Compound	Symmetry	Theory	Remark	Result	experiment
pabstite (BaSnSi3O9)	-	r2SCAN	-	highest phonon frequency 1124 cm-1; mean phonon frequency 477 cm-1; Debye temperature of the mean phonon frequency 915 K; widest phonon gap 138 cm-1; zero point energy 88.7 meV/atom; isochoric specific heat at 298 K 0.474 J/(g K)	-
tetragonal Ca1 Co1 Mg14 O16	P4/mmm	r²SCAN+U	-	highest phonon frequency 730 cm-1; highest longitudinal phonon frequency at gamma 716 cm-1; mean phonon frequency 381 cm-1; Debye temperature of the mean phonon frequency 730 K; widest phonon gap 16 cm-1; zero point energy 70.8 meV/atom	-
chalcopyrite-type CuPN2	-	r2SCAN	-	highest phonon frequency 1113 cm-1; highest longitudinal phonon frequency at gamma 1113 cm-1; mean phonon frequency 493 cm-1; Debye temperature of the mean phonon frequency 947 K; widest phonon gap 137 cm-1; zero point energy 91.8 meV/atom	-
rhombohedral Ag1 Cr1 Se2	R3m	r2SCAN	-	highest phonon frequency 288 cm-1; highest longitudinal phonon frequency at gamma 287 cm-1; mean phonon frequency 147 cm-1; Debye temperature of the mean phonon frequency 283 K; widest phonon gap 13 cm-1; zero point energy 27.4 meV/atom	Debye temperature 172 K (polycrystal, from elastic constants, from pulse-echo speeds of sound at room temperature)
monoclinic Mg2 O7 Te2	Cm	r2SCAN	-	highest phonon frequency 854 cm-1; highest longitudinal phonon frequency at gamma 854 cm-1; mean phonon frequency 382 cm-1; Debye temperature of the mean phonon frequency 732 K; widest phonon gap 21 cm-1; zero point energy 71.0 meV/atom	-
orthorhombic As1 O4 P1	Pnma	r²SCAN+rVV10	-	highest phonon frequency 1268 cm-1; highest longitudinal phonon frequency at gamma 1268 cm-1; mean phonon frequency 486 cm-1; Debye temperature of the mean phonon frequency 933 K; widest phonon gap 168 cm-1; zero point energy 90.5 meV/atom	-
ZrTaVO6	P42nm	r²SCAN+U	-	highest phonon frequency 831 cm-1; mean phonon frequency 362 cm-1; Debye temperature of the mean phonon frequency 694 K; widest phonon gap 36 cm-1; zero point energy 67.3 meV/atom; isochoric specific heat at 298 K 0.409 J/(g K)	-
La3B2N4	Immm	r2SCAN	-	highest phonon frequency 1067 cm-1; mean phonon frequency 403 cm-1; Debye temperature of the mean phonon frequency 774 K; widest phonon gap 143 cm-1; zero point energy 75.0 meV/atom; isochoric specific heat at 298 K 0.329 J/(g K)	-
tetragonal Ba3 Sn2	P43212	r2SCAN	-	highest phonon frequency 143 cm-1; mean phonon frequency 77 cm-1; Debye temperature of the mean phonon frequency 147 K; widest phonon gap 25 cm-1; zero point energy 14.2 meV/atom; isochoric specific heat at 298 K 0.190 J/(g K)	-
rhombohedral B2 Ni1 O6 Sn1	R-3	r²SCAN+U	-	highest phonon frequency 1389 cm-1; highest longitudinal phonon frequency at gamma 1389 cm-1; mean phonon frequency 547 cm-1; Debye temperature of the mean phonon frequency 1049 K; widest phonon gap 284 cm-1; zero point energy 101.7 meV/atom	-
hexagonal Cd1 O1	P63/mmc	r2SCAN	may be too low, without LO-TO splitting	highest phonon frequency 482 cm-1	-
Hf2MoO6	P-1	r²SCAN+U	-	highest phonon frequency 784 cm-1; mean phonon frequency 375 cm-1; Debye temperature of the mean phonon frequency 719 K; widest phonon gap 0 cm-1; zero point energy 69.7 meV/atom; isochoric specific heat at 298 K 0.306 J/(g K)	-
trigonal Ca1 Mn1 O6 Te1	P312	r²SCAN+U	-	highest phonon frequency 725 cm-1; mean phonon frequency 407 cm-1; Debye temperature of the mean phonon frequency 781 K; widest phonon gap 76 cm-1; zero point energy 75.7 meV/atom; isochoric specific heat at 298 K 0.504 J/(g K)	-
rhombohedral O6 Sr3 W1	R-3	r2SCAN	-	highest phonon frequency 788 cm-1; mean phonon frequency 310 cm-1; Debye temperature of the mean phonon frequency 594 K; widest phonon gap 89 cm-1; zero point energy 57.6 meV/atom; isochoric specific heat at 298 K 0.372 J/(g K)	-
trigonal C1 Mo2	P-31m	r2SCAN	-	highest phonon frequency 687 cm-1; mean phonon frequency 324 cm-1; Debye temperature of the mean phonon frequency 622 K; widest phonon gap 244 cm-1; zero point energy 60.3 meV/atom; isochoric specific heat at 298 K 0.290 J/(g K)	MoC0.5 (α-C1 Mo2, orthorhombic, Pbcn): Debye temperature 473 K (calorimetric, carbon ordered, low-temperature heat capacity)
monoclinic B1 F5 V1	C2/c	r²SCAN+U	has imaginary modes	highest phonon frequency 1151 cm-1; highest longitudinal phonon frequency at gamma 1147 cm-1	-
monoclinic Ag2 Ga1 In1 Se2 Te2	C2	r²SCAN+rVV10	-	highest phonon frequency 241 cm-1; highest longitudinal phonon frequency at gamma 241 cm-1; mean phonon frequency 119 cm-1; Debye temperature of the mean phonon frequency 228 K; widest phonon gap 8 cm-1; zero point energy 22.1 meV/atom	-
BaCo2S3	Cmcm	r2SCAN	has imaginary modes; may be too low, without LO-TO splitting	highest phonon frequency 378 cm-1	-
tetragonal Br4 Hg1 Li2	I-4	r²SCAN+rVV10	-	highest phonon frequency 363 cm-1; highest longitudinal phonon frequency at gamma 361 cm-1; mean phonon frequency 151 cm-1; Debye temperature of the mean phonon frequency 289 K; widest phonon gap 123 cm-1; zero point energy 28.0 meV/atom	-
orthorhombic B2 F1 La1 O4	Pbca	r2SCAN	-	highest phonon frequency 1583 cm-1; mean phonon frequency 537 cm-1; Debye temperature of the mean phonon frequency 1030 K; widest phonon gap 101 cm-1; zero point energy 99.9 meV/atom; isochoric specific heat at 298 K 0.519 J/(g K)	-
BaSrAg2P2	P-3m1	r²SCAN+rVV10	-	highest phonon frequency 288 cm-1; highest longitudinal phonon frequency at gamma 271 cm-1; mean phonon frequency 138 cm-1; Debye temperature of the mean phonon frequency 265 K; widest phonon gap 10 cm-1; zero point energy 25.7 meV/atom	-
orthorhombic Au1 Cs1 K2 O2	Pnma	r2SCAN	-	highest phonon frequency 612 cm-1; highest longitudinal phonon frequency at gamma 612 cm-1; mean phonon frequency 173 cm-1; Debye temperature of the mean phonon frequency 332 K; widest phonon gap 228 cm-1; zero point energy 32.2 meV/atom	-
chalcopyrite ZnSiSb2	-	r²SCAN+rVV10	-	highest phonon frequency 362 cm-1; highest longitudinal phonon frequency at gamma 348 cm-1; mean phonon frequency 178 cm-1; Debye temperature of the mean phonon frequency 341 K; widest phonon gap 114 cm-1; zero point energy 33.0 meV/atom	-
NaAlSi2O6 jadeite	-	r2SCAN	-	highest phonon frequency 1185 cm-1; highest longitudinal phonon frequency at gamma 1185 cm-1; mean phonon frequency 505 cm-1; Debye temperature of the mean phonon frequency 969 K; widest phonon gap 73 cm-1; zero point energy 93.9 meV/atom	Debye temperature 719 K (jadeite, from elastic constants)